First-principles data

AgPd9Zr2 [P4/mmm] by r2SCAN → CIELAB lightness L* 84, a* -7, CIE b* 3, C* 7
Ti5S4 [I4/m] by r2SCAN → energy of the highest-frequency phonon mode 48 meV
Br4InLiPb [P21/m] by r²SCAN+rVV10 → mean Bader atomic volume of lithium 3.6 Å³, mean Bader atomic volume of lead 25.1 Å³, mean Bader atomic volume of indium 31.1 Å³, mean Bader atomic volume of bromine 37.8 Å³
AgCZr2 [Cmcm] by r2SCAN → elastic stiffness constant C44 46.0 GPa, elastic stiffness constant C55 77.7 GPa, elastic stiffness constant C66 34.7 GPa
F8MgZn3(110) surface [Cm], outermost layer F, subsurface F and Zn, from the bulk band edges by HSE06 → surface ionization energy 9.71 eV
Ru3Sb2Zr2 [R3m], T = 300 K by r2SCAN → phononic part of the thermal conductivity for heat flow along the crystallographic a axis 12 W m⁻¹ K⁻¹, lattice thermal conductivity κl in the b direction 12 W m⁻¹ K⁻¹, lattice thermal conductivity along [001] 10 W m⁻¹ K⁻¹
Ir3Ti4V [Pmmm] by r2SCAN → CIELAB lightness L* 81, a* -1, CIE b* 7, C* 7
MgO5Se2 [Pbcn], vacant O site (VO), 8d (0.19, 0.21, 0.16), at the defect's most favourable chemical potentials by r²SCAN with HSE06 band edges (remark: further charges may be stable) → formation energy at the VBM for charge state +2 -1.54 eV, formation energy at the VBM for charge state +1 -0.27 eV, formation energy at the VBM for charge state 0 1.40 eV
paramontroseite O2V, T = 300 K by r²SCAN+U → median group speed of heat-carrying modes in the direction of best heat conduction 3.3 km/s, median phonon scattering time for heat-carrying modes in the direction of best heat conduction 4.7 ps
CoNbO6Sn [P-31c] by r²SCAN+U+rVV10 → E_form -2.07 eV per atom
Ru3V [P63/mmc] by r²SCAN + spin-orbit coupling → orbital moment per V atom (M ∥ c) -0.011 μB, V orbital magnetic moment (spin quantization axis along a) -0.010 μB
Ba3Er2F2O5 [I4/mmm] by HSE06 (remark: 4f levels left out) → computed smallest valence-to-conduction band separation at the same k-point 5.21 eV
GeO4Ti [P21/c], N at the O position (NO), 4e site (0.35, 0.7, 0.66) by r²SCAN with HSE06 band edges → N_unpaired (q = +1) 0.00, N_unpaired (q = 0) 1, N_unpaired (q = -1) 0.00
Pt [R-3m] by LDA → lowest ω_opt(Γ) (< 0 if imaginary) 19.19 cm^-1
W3Te2Se4 [P-6m2], interstitial Te, in the growth that favours it most by r²SCAN+rVV10 with HSE06 band edges (remark: further charges may be stable) → formation energy at the VBM for charge state 0 1.65 eV, formation energy at the VBM for charge state -2 4.46 eV
Nb4W5Mo [P4/mmm], (101) surface, 12.5 Å film by AM05 → work function 3.06 eV
BeCaO2 [I-42d] by PBEsol → incompressibility 133 GPa
B2GeNiO6 [R-3] by r²SCAN+U shifted to the HSE06 gap → direct absorption edge (α = 1 μm⁻¹) 5.90 eV, computed absorption onset energy minus bandgap 0.18 eV, direct absorption edge (α = 10 μm⁻¹) 6.37 eV, coefficient of direct absorption for 589 nm light 0.00 per μm, ideal solar conversion efficiency of a 0.5 micron thick PV cell without phonon-assisted absorption 0.0 %
InSb3Zr5 [P63/mcm] by r2SCAN → Sb quadrupolar coupling constant CQ (absolute value) 25.6 MHz, highest ν_NQR(Sb) 6.90 MHz
Ba3S5Ti [I4/mcm], self-trapped electron polaron by r²SCAN+rVV10 → energy gain upon self-trapping 0.06 eV, level position below the CBM 0.41 eV, lattice distortion energy 0.35 eV
AlO6Sr2Ta [P4/mmm] by HSE06 → computed Eg 2.48 eV
BaMgAl2Si [Imm2], neutral Mg-on-Al antisite (4-fold site), 25-atom cell by PBEsol → DOS within ~0.4 eV of EF 0.327 states/eV per atom
As2Pd9Sr [I41/amd] by r2SCAN → Sr-site Vzz 0.85 ×10²¹ V/m², asymmetry parameter of the electric field gradient at Sr 0.00, Sr quadrupolar coupling constant CQ (absolute value) 6.28 MHz, highest ν_NQR(Sr) 1.05 MHz, As-site Vzz 5.79 ×10²¹ V/m², asymmetry parameter of the electric field gradient at As 0.86
MgS [R3m], holes by HSE06 + spin-orbit coupling → thermopower at 600 K for a doping level of 1e+18 cm⁻³ 705 μV/K, thermopower at 600 K for a doping level of 1e+19 cm⁻³ 507 μV/K, thermopower at 600 K for a doping level of 1e+20 cm⁻³ 318 μV/K, thermopower at 600 K for a doping level of 1e+21 cm⁻³ 172 μV/K
Cl3N3Ti [P-1] by r²SCAN+rVV10 → phonon cut-off frequency ν_max 2232 cm^-1, highest long-wavelength LO phonon frequency ωLO 2232 cm^-1, DOS-weighted average phonon frequency ωav 394 cm^-1, equivalent Debye temperature for the first phonon frequency moment 755 K, largest frequency gap in the phonon band structure 887 cm^-1, vibrational zero-point energy 73.2 meV/atom
I6MgPu2 [C2/m] by r²SCAN+rVV10 → effective hole mass in the layer plane 10 m₀, hole DOS effective mass 6.1 m₀, effective density of states at the valence band edge at 300 K 3.8e+20 per cm³, ΔE to next VB (same spin) 0.03 eV, absolute energy difference between the majority- and minority-spin VBMs 2.49 eV
orthorhombic InS by HSE06 → computed smallest valence-to-conduction band separation at the same k-point 2.42 eV [observed: smallest direct gap 2.44 eV (single crystal, 300 K, optical measurements)]
MgS2Zn [P-4m2] by r²SCAN+U, scaled to measurement → Mn²⁺ emission energy (r2SCAN+U) 2.29 eV
OSSrZn [P63mc] by r2SCAN → conduction-band Fröhlich electron–phonon coupling constant 1.22, binding energy of the electron polaron 55 meV, electron polaron effective mass 0.34 m₀, Fröhlich polaron coupling constant for holes 2.46, polaronic binding energy of a hole 114 meV, m_pol (holes) 2.3 m₀
cubic CdSe(110) with a CuGaTe2(110) overlayer by r²SCAN+rVV10 → ideal work of separation (W_sep) 0.932 J m-2, shortest nearest-neighbor distance across the interface 2.40 angstrom, interfacial dipole shift -0.108 eV
HfS3 [P21/m] by Boltzmann equation in r²SCAN+rVV10 → relative coherence contribution to the lattice thermal conductivity at 300 K (BTE, r2SCAN) 0.76 %, highest-to-lowest directional ratio of lattice thermal conductivity κl at 300 K obtained by solving the BTE with r2SCAN force constants 15.06, vdW-corrected r2SCAN phonon thermal conductivity κph in the direction of poorest heat conduction at 300 K 1.62 W m⁻¹ K⁻¹, average frequency-normalised phonon broadening at 300 K from r2SCAN including dispersion interactions 1.3 %, Tr(κL)/3 at 300 K from DFT (r2SCAN) and the Boltzmann transport equation 12.37 W m⁻¹ K⁻¹
Ag2Sn4Sr3 [C2/m] by r2SCAN → (ρλ)_max (worst transport axis) 46.6 ×10⁻¹⁶ Ω m²